DFT results

| Compound | Space group | Theory | Remark | Result | measured |
|---|---|---|---|---|---|
| EuAuAs | P63/mmc | r2SCAN | - | magnetic moment 2.33 μ_B/atom | saturation moment per atom 2.167 μB (in a saturating field, in the basal plane, 2 K, magnetisation isotherm) |
| TmSbO4 | No. 14 | r2SCAN | 4f levels left out | calculated minimum direct band gap 3.41 eV; calculated band gap in the presence of spin-orbit coupling 3.29 eV; calculated lowest direct bandgap including spin-orbit interaction 3.41 eV | - |
| CrAsS | No. 198 | r²SCAN and HSE06 | - | maximum thickness-shear-mode (TSM) coupling coefficient k² 0.2 %; max. e31,f (clamped film) 0.14 C/m2; highest figure of merit for piezoelectric energy harvesting 0.17 GPa | - |
| glassy Si-Al-O-N (cation ratio Si:Al = 78:22, N/(N+O) = 0.68) | - | r²SCAN+rVV10 | a learned potential made the glass; this method failed its lab check; its conductivities tend to be low | Allen-Feldman thermal conductivity at 600 K 1.62 W m-1 K-1 | - |
| monoclinic VS4(11-1) on top of orthorhombic CsO(011) | - | r²SCAN+rVV10 with HSE06 band edges | - | VBO (film relative to the substrate) -0.608 eV; CBO (film relative to the substrate) -2.28 eV | - |
| RuAgRb2Br6 | No. 12 | r²SCAN+rVV10 | - | Ru–Br nearest-neighbor distance 2.53 Å; Ag–Br nearest-neighbor distance 2.77 Å; Rb–Br nearest-neighbor distance 3.47 Å | - |
| orthorhombic SrSnO3(010) on top of cubic Rb2Te(110) | - | r²SCAN+rVV10 with HSE06 band edges | - | VBO (film relative to the substrate) -1.83 eV; CBO (film relative to the substrate) -0.78 eV | - |
| In3AuZr12 | No. 123 | r2SCAN | - | σ_abs/V for a small spherical nanoparticle in water at λ = 400–700 nm 17 μm²/μm³; σ_abs/V for a small spherical nanoparticle in water at λ = 700–1350 nm 4.1 μm²/μm³ | - |